Simulation summary

formula  symmetry  method  volume per atom [Å³ per atom]  measured
YCd3  Cmcm, No. 63  r²SCAN  23.3  volume = 23.13 Å³/atom (diffraction)
CaAu4Ga2Sn  R-3m, No. 166  r²SCAN  20.7  -